Computed values

r2SCAN predicts that CePt5Sb (space group P-1, No. 2) has a distance to the convex hull of 0.0 meV atom⁻¹, an atomisation energy per atom of 5.76 eV per atom, a density of states at the Fermi level of 0.57 per eV per atom, an unrenormalized Sommerfeld coefficient γ_0 of 9.38 mJ/(mol K²), a crystal density of 15.81 g/cm3 and a spin-orbit-corrected formation energy per atom of -0.734 eV per atom.
r²SCAN+U predicts that BaNiCo3O8 (space group R-3m) has a C_V at 50 K of 30 J/(mol K), a C_V at 100 K of 72 J/(mol K), a C_V at 200 K of 169 J/(mol K), a C_V at 298 K of 231 J/(mol K), a C_V at 600 K of 296 J/(mol K) and a C_V at 1000 K of 313 J/(mol K).
PBEsol+DMFT predicts that the (100) surface of CoPdSi (space group P4/nmm) (7.0 Å film) has a Sommerfeld coefficient of 8.688 mJ/(mol K²).
r²SCAN, harmonic gives Sc2Pd4SnGe (space group P4/mmm, No. 123) a r2SCAN ratio of the top to the bottom of the first phonon gap (1 if gapless) of 1.16, an E_ZPE (r2SCAN) of 23.2 meV atom⁻¹ and a r2SCAN phonon entropy S_ph(298 K) of 332.0 J/(mol K).
PET-OMAD-S (machine-learned potential) gives V3Ru (space group Pm-3n, No. 223) a lowest optical phonon frequency at Γ (imaginary shown as negative) of 169.2 cm^-1, an average linear CTE at 300 K of 6.064 ppm/°C, a mode-averaged Grüneisen parameter at T = 300 K of 1.409, a molar heat capacity at constant pressure and 300 K of 91.72 J/(mol K) and a 298.15 K entropy of 104.40 J/(mol K).
r2SCAN gives Au4Sn2Sb (space group P21/m, No. 11) a distance to the convex hull of 68 meV atom⁻¹, an atomisation energy per atom of 3.27 eV per atom, a density of states at the Fermi level of 0.42 per eV per atom, an unrenormalized Sommerfeld coefficient γ_0 of 7.00 mJ/(mol K²), a crystal density of 12.42 g/cm3 and a spin-orbit-corrected formation energy per atom of -0.020 eV per atom.
r²SCAN+rVV10 predicts that KMn2Cr3Te8 (space group C2/m) has a distance to the convex hull of 13 meV atom⁻¹, an atomisation energy per atom of 3.36 eV per atom, a density of states at the Fermi level of 0.38 per eV per atom, an unrenormalized Sommerfeld coefficient γ_0 of 12.5 mJ/(mol K²), a crystal density of 5.81 g/cm3 and a spin-orbit-corrected formation energy per atom of -0.563 eV per atom.
r2SCAN gives Nb2V2W3 (space group C2/m, No. 12) a distance to the convex hull of 68 meV atom⁻¹, an atomisation energy per atom of 6.60 eV per atom, a density of states at the Fermi level of 0.91 per eV per atom, an unrenormalized Sommerfeld coefficient γ_0 of 15.05 mJ/(mol K²), a crystal density of 12.65 g/cm3 and a spin-orbit-corrected formation energy per atom of -0.002 eV per atom.
r2SCAN predicts that LaNi2Pd3 (space group P6/mmm) has a distance to the convex hull of 117 meV atom⁻¹, an atomisation energy per atom of 4.69 eV per atom, a density of states at the Fermi level of 0.66 per eV per atom, an unrenormalized Sommerfeld coefficient γ_0 of 9.30 mJ/(mol K²) and a crystal density of 9.49 g/cm3.
r2SCAN predicts that W3Mn8Al (space group P3m1, No. 156) has a distance to the convex hull of 126 meV atom⁻¹, an atomisation energy per atom of 4.38 eV per atom, a density of states at the Fermi level of 0.77 per eV per atom, an unrenormalized Sommerfeld coefficient γ_0 of 21.8 mJ/(mol K²), a crystal density of 10.71 g/cm3 and a spin-orbit-corrected formation energy per atom of 0.069 eV per atom.
r²SCAN+rVV10 gives ZnIn2TeSe3 (space group P1, No. 1) a C_V at 50 K of 72.1 J/(mol K), a C_V at 100 K of 126.7 J/(mol K), a C_V at 200 K of 159.6 J/(mol K), a C_V at 298 K of 167.3 J/(mol K), a C_V at 600 K of 172.9 J/(mol K) and a C_V at 1000 K of 173.6 J/(mol K).
r2SCAN gives Ca3Ni2Si3 (space group Cmcm, No. 63) a distance to the convex hull of 79 meV atom⁻¹, an atomisation energy per atom of 4.23 eV per atom, a density of states at the Fermi level of 0.58 per eV per atom, an unrenormalized Sommerfeld coefficient γ_0 of 10.96 mJ/(mol K²) and a crystal density of 3.45 g/cm3.
r2SCAN gives melilite-type Gd2Be2GeO7 a C_V at 50 K of 29 J/(mol K), a C_V at 100 K of 79 J/(mol K), a C_V at 200 K of 157 J/(mol K), a C_V at 298 K of 206 J/(mol K), a C_V at 600 K of 268 J/(mol K) and a C_V at 1000 K of 287 J/(mol K).
r2SCAN gives Na4PaPu3S8 (space group R-3m, No. 166) a distance to the convex hull of 3 meV atom⁻¹, an atomisation energy per atom of 4.65 eV per atom, a density of states at the Fermi level of 0.63 per eV per atom, an unrenormalized Sommerfeld coefficient γ_0 of 23.8 mJ/(mol K²), a crystal density of 5.69 g/cm3 and a spin-orbit-corrected formation energy per atom of -1.875 eV per atom.
r2SCAN gives Ni9Rh2Cu (space group P4/mmm, No. 123) a distance to the convex hull of 21 meV atom⁻¹, an atomisation energy per atom of 4.70 eV per atom, a density of states at the Fermi level of 0.94 per eV per atom, an unrenormalized Sommerfeld coefficient γ_0 of 26.5 mJ/(mol K²) and a crystal density of 9.80 g/cm3.
r2SCAN gives Ni15GaSi4 (space group P4/mmm) a distance to the convex hull of 0.0 meV atom⁻¹, an atomisation energy per atom of 4.97 eV per atom, a density of states at the Fermi level of 0.53 per eV per atom, an unrenormalized Sommerfeld coefficient γ_0 of 25.0 mJ/(mol K²) and a crystal density of 8.38 g/cm3.
r²SCAN+rVV10 predicts that YbSc2Bi (space group Cmcm, No. 63) has a distance to the convex hull of 0.0 meV atom⁻¹, an atomisation energy per atom of 3.91 eV per atom, a density of states at the Fermi level of 0.64 per eV per atom, an unrenormalized Sommerfeld coefficient γ_0 of 6.04 mJ/(mol K²), a crystal density of 7.27 g/cm3 and a spin-orbit-corrected formation energy per atom of -0.582 eV per atom.
PBEsol+DMFT gives VWS4 (space group Amm2, No. 38) a Sommerfeld coefficient of 11.292 mJ/(mol K²).
harmonic phonons (r²SCAN, with PBEsol+U's Born charges) predicts that Rb3Mn2Br7 (space group I4/mmm) has a r2SCAN ratio of the top to the bottom of the first phonon gap (1 if gapless) of 1, an E_ZPE (r2SCAN) of 15.7 meV atom⁻¹, a r2SCAN phonon entropy S_ph(298 K) of 614 J/(mol K) and a constant-volume heat capacity at 298 K (r2SCAN, harmonic approximation) of 294 J/(mol K).
r²SCAN, quasi-harmonic to first order, at constant pressure, with the electrons' part, if any gives pyrochlore lanthanum hafnate (La2Hf2O7) a heat capacity at constant pressure at 300 K (r2SCAN) of 227 J/(mol K). Experimentally, it has a heat capacity of 229.4 J/(mol K) (298.15 K, adiabatic calorimetry).
r2SCAN predicts that Pd3Pt5 (space group P4/mmm, No. 123) has a distance to the convex hull of 13 meV atom⁻¹, an atomisation energy per atom of 5.11 eV per atom, a density of states at the Fermi level of 1.60 per eV per atom, an unrenormalized Sommerfeld coefficient γ_0 of 30.16 mJ/(mol K²) and a crystal density of 17.75 g/cm3.
r2SCAN gives n = 3 Ruddlesden-Popper Ca4Ti3O10 a lattice vibrational entropy at 50 K of 14 J/(mol K), a lattice vibrational entropy at 100 K of 66 J/(mol K), a lattice vibrational entropy at 200 K of 204 J/(mol K), a lattice vibrational entropy at 298 K of 325 J/(mol K), a lattice vibrational entropy at 600 K of 583 J/(mol K) and a lattice vibrational entropy at 1000 K of 790 J/(mol K). Experiment gives it a standard entropy of 328.44 J/(mol K) (298 K).
r2SCAN predicts that BaRh2P2 (space group I4/mmm, No. 139) has a 300 K volume of 20.11 Å^3/atom, a theoretical density at a temperature of 300 K of 6.69 g/cm3, a bulk modulus K_0 in the static approximation of 89 GPa, a 0 K bulk modulus of 87 GPa, a 300 K bulk modulus of 83 GPa and a Cp at 300 K of 119.5 J/(mol K).
PBEsol+DMFT predicts that MgRuO4 (space group Pnc2) (-0.8% biaxial strain in the (001) plane) has a Sommerfeld coefficient of 9.642 mJ/(mol K²).
PBEsol+DMFT gives FeCoAl (space group P63/mmc, No. 194) a Sommerfeld coefficient of 69.51 mJ/(mol K²).
r²SCAN+rVV10 predicts that In3Sn2GeTe6 (space group C2/m, No. 12) has a distance to the convex hull of 70 meV atom⁻¹, an atomisation energy per atom of 3.10 eV per atom, a density of states at the Fermi level of 0.40 per eV per atom, an unrenormalized Sommerfeld coefficient γ_0 of 11.2 mJ/(mol K²), a crystal density of 6.61 g/cm3 and a spin-orbit-corrected formation energy per atom of -0.266 eV per atom.
r2SCAN predicts that YWC2 (space group Pnma, No. 62) has a distance to the convex hull of 6 meV atom⁻¹, an atomisation energy per atom of 7.21 eV per atom, a density of states at the Fermi level of 0.28 per eV per atom, an unrenormalized Sommerfeld coefficient γ_0 of 2.64 mJ/(mol K²), a crystal density of 9.46 g/cm3 and a spin-orbit-corrected formation energy per atom of -0.370 eV per atom.
PBEsol+DMFT gives NdCo2As2 (space group I4/mmm, No. 139) a Sommerfeld coefficient of 43.300 mJ/(mol K²).
r²SCAN+rVV10 predicts that mercury(I) sulfate (Hg2SO4) (space group P2/c, No. 13) has a C_V at 50 K of 50.4 J/(mol K), a C_V at 100 K of 77.7 J/(mol K), a C_V at 200 K of 106.4 J/(mol K), a C_V at 298 K of 126.0 J/(mol K), a C_V at 600 K of 154.7 J/(mol K) and a C_V at 1000 K of 166.6 J/(mol K). In the lab, Hg2SO4 (P2/c) shows a heat capacity of 31 cal/(mol K) (273 to 307 K).
r2SCAN gives Mg3RuAg2In3 (space group P-62m, No. 189) a distance to the convex hull of 53 meV atom⁻¹, an atomisation energy per atom of 2.86 eV per atom, a density of states at the Fermi level of 0.42 per eV per atom, an unrenormalized Sommerfeld coefficient γ_0 of 8.82 mJ/(mol K²) and a crystal density of 6.96 g/cm3.
r2SCAN predicts that Ca4IrZn (space group C2/c, No. 15) has a distance to the convex hull of 24 meV atom⁻¹, an atomisation energy per atom of 3.10 eV per atom, a density of states at the Fermi level of 0.55 per eV per atom, an unrenormalized Sommerfeld coefficient γ_0 of 7.74 mJ/(mol K²), a crystal density of 4.00 g/cm3 and a spin-orbit-corrected formation energy per atom of -0.269 eV per atom.
r2SCAN predicts that TiNbMnFe (space group P4mm) has an atomisation energy per atom of 4.83 eV per atom, a density of states at the Fermi level of 0.31 per eV per atom, an unrenormalized Sommerfeld coefficient γ_0 of 2.96 mJ/(mol K²) and a crystal density of 7.65 g/cm3.